First-principles data

| crystal | space group | case | observed | functional | remark | result |
|---|---|---|---|---|---|---|
| CdPtF₆ | R-3, No. 148 | - | - | r2SCAN meta-GGA | - | bulk over shear modulus 2.02; longitudinal sound speed 2.93 km/s; transverse sound speed 1.60 km/s; mean sound speed 1.78 km/s; Debye temperature 221 K; minimum lattice thermal conductivity 0.59 W/(m K) |
| Ba2ZnO3 | Immm | - | - | HSE06 hybrid DFT | - | lowest optical phonon at the zone centre (negative if imaginary) -100.1 cm⁻¹ |
| trirutile ZnTa₂O₆ | - | - | - | TPSS | - | median energy of the optical transitions 6.489 eV |
| ordered Mg₀.₇₅Hg₀.₂₅S | P-43m, No. 215 | +3% (110) biaxial strain | - | r2SCAN meta-GGA | - | static permittivity 9 |
| Cd₄SeF₆ | R-3m, No. 166 | - | - | r2SCAN meta-GGA | - | electron density of states mass 0.23 m_e; effective density of conduction states at 300 K 2.8e+18 per cm³; distance to the next conduction band 1.57 eV; hole mass 1.3 m_e; hole density of states mass 3.2 m_e; effective density of valence states at 300 K 1.4e+20 per cm³ |
| Sr₂Pt₄Si₂As | I-4m2, No. 119 | - | - | r2SCAN meta-GGA | - | wavelength (dip in reflectance) 480 nm; reflectance (dip in reflectance) 37 % |
| SrCr₂As₂ | I4/mmm, No. 139 | - | - | r2SCAN meta-GGA | - | states at the Fermi level per eV per atom of its element (Sr 4d) 0.13; states at the Fermi level per eV per atom of its element (Cr 3d) 0.80; states at the Fermi level per eV per atom of its element (As 4s) 0.026; states at the Fermi level per eV per atom of its element (As 4p) 0.33 |
| LaOCl(001) with a TaO₂(100) overlayer | - | - | - | r2SCAN+rVV10 | this method failed a lab check: work of separation | work of separation 0.52 J/m² |
| BaNbP₂O₈ | C2/m, No. 12 | ε_[100] = +0.75%, uniaxial | - | OFR2 | doubtful: a missing or small moment may come from starting with too little spin, or none | density of states within about 0.4 eV of the Fermi level 0.489 states/eV per atom |
| LaCoRh2B | P4/mmm | - | - | r2SCAN meta-GGA | - | electrons per atom (filled shells, La 5d) 2.2; band centre from the Fermi level (filled shells, La 5d) -3.00 eV; electrons per atom (filled shells, La 4f) 0.3; band centre from the Fermi level (filled shells, La 4f) -2.27 eV; electrons per atom (filled shells, Co 3d) 7.8; band centre from the Fermi level (filled shells, Co 3d) -1.99 eV |
| TiPt₃S₄Se₄ | P3m1, No. 156 | 1 GPa | - | GFN1-xTB (tight binding) | doubtful: it relaxed to a cell whose proportions differ from the given one's by over 8% | density of states within about 0.4 eV of the Fermi level 0.868 states/eV per atom |
| In0.1875Ga0.8125N/Al0.5Ga0.5N on In0.1875Al0.8125N(0001) | - | - | - | HSE06 + spin-orbit coupling | - | electron barrier from the first layer into the second 1.115 eV; computed first layer's gap 2.390 eV; computed second layer's gap 4.108 eV |
| fluorite-type SrCl₂ | Fm-3m, No. 225 | - | volume = 28.30 Å³/atom (diffraction) | DFT-LDA | - | volume 26 Å³/atom |
| Ca₃Au₂Bi₃ | Cmcm, No. 63 | - | - | r2SCAN+rVV10 | - | interband ε2 (0.5 eV) 23; interband ε2 (0.75 eV) 24; interband ε2 (1 eV) 17; interband ε2 (1.25 eV) 15; interband ε2 (1.5 eV) 14; interband ε2 (2 eV) 20 |
| Rb₃Mn₂Cl₇ (112) surface | I4/mmm, No. 139 | terminated by half a layer of Cl over Cl, Rb, half a layer of Cl and Mn | - | r2SCAN+U+rVV10 | - | outer atoms move out from slab middle (Cl) -0.17 Å |
| ordered CdSnAs₁.₅Sb₀.₅ | C2, No. 5 | Se substituting for As (site 1 of 2), 1 out of 12 | - | GAM | doubtful: it includes the strain energy of another functional's geometry | substitution energy -0.3 eV |
| BHSe | C2/m, No. 12 | - | - | r2SCAN+rVV10 | - | field gradient Vzz (B) -2.01 ×10²¹ V/m²; field gradient's asymmetry (B) 0.17; quadrupole coupling size (B) 1.97 MHz; highest NQR line (B) 0.991 MHz; field gradient Vzz (H) 1.98 ×10²¹ V/m²; field gradient's asymmetry (H) 0.02 |
| SmYO₂Br₂ | Imma, No. 74 | - | - | HSE06 hybrid DFT | doubtful: it relaxed to a cell whose proportions differ from the given one's by over 8% | volume 23 Å³/atom |
| C15 HfFe₂ | Fd-3m, No. 227 | - | - | DFT (PBEsol) | - | current weighted mean free path at 300 K 6.0 nm; currents spin polarisation towards the majority 11 % |
| W₃Pt₂Ni | P4/mmm, No. 123 | - | - | DFT (PBEsol) | without LO-TO splitting | top optical phonon 221 cm-1 |
| NdMoReO8 | P21/c | - | - | r2SCAN meta-GGA | - | elastic constant (C46) -4.9 GPa |
| InS | R-3m, No. 166 | - | - | HSE06 + spin-orbit coupling | - | undoped Seebeck coefficient (900 K) -384 μV/K |
| CsCm2Ti2NbO10 | Cm | - | - | r2SCAN meta-GGA | - | energy above hull 47 meV/atom; cohesive energy 6.50 eV/atom; density 7.10 g/cm³; net moment 0.00 μB per formula unit; formation energy with spin-orbit coupling -3.210 eV/atom |
| Sr₃Al₂As₄ | C2/c, No. 15 | Tm substituting for Sr, Wyck. 4e, frac. coords [0, 0.1, 0.25] | - | r2SCAN+rVV10 with HSE06 band edges | 4f levels left out | transition level above valence band (+1/0) 1.74 eV; transition level below conduction band (+1/0) 0.04 eV |